Simulation summary

As measured, CuZn (Pm-3m) at ambient pressure has a volume of 12.77 Å³/atom (diffraction). We ran DFT-PBEsol on β-brass (CuZn) (No. 221) (external pressure of 12 GPa) and found that its volume is 11.4 Å³ per atom. When ordered Mg₀.₅Zn₁.₅TiO₄ (No. 17) is calculated with DFT-r2SCAN, the volume is 10.7 Å³ per atom. When B4P3N (P-43m) is calculated with DFT-PBEsol, the volume is 10.0 Å³ per atom. Measurements on unstrained ZnTe (F-43m) find a volume of 28.22 Å³/atom (diffraction). When zinc-blende ZnTe ((001)-plane biaxial strain: -2.4%) is calculated with Stillinger-Weber (force field), the volume is 27.8 Å³ per atom. When TlCr₅Te₆Se₂ (No. 12) is calculated with DFT-PBE, the volume is 25.7 Å³ per atom. When ZnS (10-layer polytype, P63mc) is measured, the volume is 19.76 Å³/atom (diffraction). We ran DFT-PBEsol on zinc sulphide (ZnS) (No. 194) and found that its volume is 16.0 Å³ per atom. We ran rev-vdW-DF2 on Ag₂CuAl (No. 156) and found that its volume is 15.5 Å³ per atom. When Rb₂GeBr₆ (No. 225) is calculated with DFT-r2SCAN, the volume is 32.7 Å³ per atom. When ordered In₀.₂₅Al₀.₇₅As (No. 215) is calculated with DFT-PBE, the volume is 24.9 Å³ per atom. We ran MACE-MPA-0 (machine-learned potential) on Pt₂NiCuAl₅ (No. 156) and found that its volume is 16.6 Å³ per atom. When InOsO₄ (No. 14) is calculated with DFT-r2SCAN, the volume is 11.8 Å³ per atom. We ran DFT-r2SCAN on HgPb₃ (No. 221) and found that its volume is 29.5 Å³ per atom. When unstrained Li3As (P63/mmc) is measured, the volume is 16.27 Å³/atom (diffraction). When lithium arsenide (Li₃As) (No. 194) ([0001] axis strained uniaxially by +1%) is calculated with DFT-PBEsol, the volume is 16.1 Å³ per atom. When zirconium nitride fluoride (ZrNF) (No. 156) is calculated with rev-vdW-DF2, the volume is 15.3 Å³ per atom. When CaO (Fm-3m) is measured, the volume is 13.91 Å³/atom (diffraction). We ran DFT-PBE on rock-salt quicklime (No. 225) and found that its volume is 14.2 Å³ per atom. When W₂IrCu (No. 25) is calculated with DFT-PBE, the volume is 14.6 Å³ per atom. When TlCuS (No. 62) is calculated with r2SCAN+rVV10, the volume is 22.6 Å³ per atom. When La₂Te (No. 139) is calculated with r2SCAN+rVV10, the volume is 31.8 Å³ per atom. Experimentally, unstrained Y (P63/mmc) has a volume of 33.01 Å³/atom (diffraction). When hexagonal close-packed yttrium ((112̄0)-plane biaxial strain: -1.5%) is calculated with DFT-r2SCAN, the volume is 32.8 Å³ per atom. When NaNi₃O₆Br (No. 143) is calculated with r2SCAN+rVV10, the volume is 13.6 Å³ per atom. Experiment gives unstrained KMgH3 (Pm-3m) a volume of 13.04 Å³/atom (diffraction). When KMgH3 (Pm-3m) (-2.25% uniaxial strain along [111]) is calculated with DFT-PBEsol, the volume is 12.3 Å³ per atom. In the lab, YTaO4 (P2/c) shows a volume of 12.21 Å³/atom (diffraction). When M'-yttrium tantalate (No. 13) is calculated with DFT-PBEsol, the volume is 12.1 Å³ per atom. We ran PET-MAD-S 1.6 (machine-learned potential) on CdPbSe₂ (No. 115) and found that its volume is 34.1 Å³ per atom. We ran SevenNet-l3i5 (machine-learned potential) on ordered Ba₀.₅Sr₀.₅ZrO₃ (No. 65) and found that its volume is 15.0 Å³ per atom. When Ag₂InSn (No. 10) (m/n superlattice, m = 1, n = 1) is calculated with DFT-PBEsol, the volume is 20.6 Å³ per atom. We ran DFT-PBEsol on ordered Hf₀.₅Ti₀.₅O₂ (No. 59) (external pressure of 2 GPa) and found that its volume is 10.1 Å³ per atom. When zinc-blende aluminum phosphide (No. 216) (external pressure of 2 GPa) is calculated with rSCAN, the volume is 20.0 Å³ per atom. We ran r2SCAN+U on LiCo₅O₆ (No. 12) and found that its volume is 9.4 Å³ per atom. We ran r2SCAN+rVV10 on SrBrCl (Pnma) and found that its volume is 27.1 Å³ per atom. When LiBaAs (No. 194) is calculated with PET-OMAD-S (machine-learned potential), the volume is 26.5 Å³ per atom. When unstrained Zr2Ag (I4/mmm) is measured, the volume is 21.08 Å³/atom (diffraction). When Zr2Ag (I4/mmm) (-0.75% biaxial strain in the (001) plane) is calculated with PET-OMat-S (machine-learned potential), the volume is 21.4 Å³ per atom. When NbB (Cmcm) is measured, the volume is 11.39 Å³/atom (diffraction). We ran BEEF-vdW on CrB-type niobium monoboride (No. 63) and found that its volume is 11.5 Å³ per atom.